Simulation summary

crystal, space group, system, theory, volume [Å³/atom], lab value
BiCa₆Pd₂, "Immm, No. 71", -, DFT-r2SCAN, 30, -
S₈Ta₅, "P6₃/mmc, No. 194", -, DFT-r2SCAN, 18, -
Hf4Ti2PdSb, Pm, -, HISS, 19, -
CoNiTa₄, "I422, No. 97", +1% uniaxial strain along [001], DFT-PBEsol, 15, -
orthorhombic BiSbSe₃, -, -, r²SCAN+rVV10, 28, -
Br₈Ga₂KLi, "R3̄, No. 148", -, r²SCAN+rVV10, 29, -
NaRhSi, "P4/nmm, No. 129", -, DFT-r2SCAN, 19, -
As₃PSi₂Zn₂, "C2, No. 5", +1% biaxial strain in the (001) plane, DFT (LDA), 20, -
TaP, I41md, -, PET-OMAD-S+D3(BJ) (machine-learned potential), 15, -
AgAs₂CuGa₄S₄, "C222, No. 21", -, PET-MAD-S 1.6 (machine-learned potential), 21, -
Ag₇Pt, "Fm3̄m, No. 225", -, DFT-r2SCAN, 17, -
EuI₁₂Sn₅, "C2/m, No. 12", -, r²SCAN+rVV10, 41, -
Cu2ZnO4, P3m1, -, DFT-r2SCAN, 10, -
GeSi₃Ti₃Zr, "Pm, No. 6", -, DFT-r2SCAN, 16, -
Au₃P₅W₂, "Pmn2₁, No. 31", -, r²SCAN+rVV10, 16, -
CsCl-type CoTi, -, -, DFT-r2SCAN, 13, -
SSb₄Se₄Te, "P2/m, No. 10", -, HSE06+D3(BJ), 26, -
Cu3GeSe3S, Cm, -, DFT-r2SCAN, 20, -
Co₃Hf₈Ni, "P4/mmm, No. 123", +0.75% biaxial strain in the (001) plane, DFT-PBEsol, 17, -
InRhTiO5, P-1, -, DFT-r2SCAN, 11, -
CHf₂N₂Zr, "P3m1, No. 156", +3% uniaxial strain along [11-20], DFT-HSE06, 12, -
KMg₄Sr, "F4̄3m, No. 216", -, SCAN, 32, -
La2Zn6Ge3, P-62m, -, DFT-r2SCAN, 19, volume = 19.41 Å³/atom (diffraction)
Cu₃Pt₃Sc₂, "Pmmm, No. 47", -, DFT-r2SCAN, 15, -